DFT results

AlCa2GaLa2S8 (Pm, No. 6) by SevenNet-l3i5 (machine-learned potential) → volume 23.8 Å³ per atom
Cs2Mg2SSe2 (I4/mmm, No. 139) by hybrid DFT (HSE06) → volume 30.2 Å³ per atom
Mo2Se8TaW (P3m1, No. 156) by HSE06+D3(BJ) → volume 19.3 Å³ per atom
MgAl2O4 spinel (Fd-3m) by GAM → volume 9.7 Å³ per atom [measured: volume = 9.87 Å³/atom (diffraction)]
Al3GeIrSnY3 (P-6, No. 174), +0.75% uniaxial strain along [11-20] by MACE-MPA-0 (machine-learned potential) → volume 21.1 Å³ per atom
HfTaSi (P-62m) by PET-OMat-S (machine-learned potential) → volume 17.7 Å³ per atom
La3S2Te2 (C2/m, No. 12) by DFT (PBEsol) → volume 31.8 Å³ per atom
BaNi0.5Co0.5O3 (P63/mmc, No. 194), random-alloy phase by r²SCAN+U → volume 13.3 Å³ per atom
BiNNi3 (P3, No. 143) by r²SCAN+rVV10 → volume 14.5 Å³ per atom
Be2Si2PSb3 (C2) by r²SCAN-L → volume 22.3 Å³ per atom
Cd3Se2Te (P3m1, No. 156) by Stillinger-Weber (force field) → volume 29.7 Å³ per atom
PdS4Se2Ta2 (C2/m, No. 12) by r²SCAN+rVV10 → volume 20.4 Å³ per atom
CoCu2Sc2 (I4/mmm, No. 139) by DFT (r2SCAN) → volume 15.1 Å³ per atom
C4H12Br4PtS2 (P21/c, No. 14) by r²SCAN+rVV10 → volume 13.5 Å³ per atom [measured: volume = 13.75 Å³/atom (100 K, diffraction)]
Ta6Ga5 (P63/mmc) by DFT (r2SCAN) → volume 16.9 Å³ per atom
La4O9Sr3 (Cc, No. 9) by hybrid DFT (HSE06) → volume 16.3 Å³ per atom
Mn2InB2 (Cmmm) by DFT (PBEsol) → volume 10.2 Å³ per atom
L12 TiPt3 (Pm-3m), +1% uniaxial strain along [111] by hybrid DFT (HSE06) → volume 15.0 Å³ per atom [measured: unstrained TiPt3 (Pm-3m): volume = 14.80 Å³/atom (diffraction)]
AgAl3 (P63/mmc) by DFT (PBEsol) → volume 17.9 Å³ per atom
Co2Pd4Sc3Sn3 (I4/mmm, No. 139) by DFT (LDA) → volume 15.7 Å³ per atom
Ca2O8V3 (C2/m, No. 12) by r²SCAN+U → volume 12.0 Å³ per atom
Hg3Se7Zn4 (I-4m2, No. 119) by DFT (LDA) → volume 24.1 Å³ per atom
Al3CuNiRhZr3 (P-6, No. 174) by DFT (r2SCAN) → volume 16.5 Å³ per atom
Cd2Hg2MgSe5 (I-4m2, No. 119) by r²SCAN+rVV10 → volume 28.1 Å³ per atom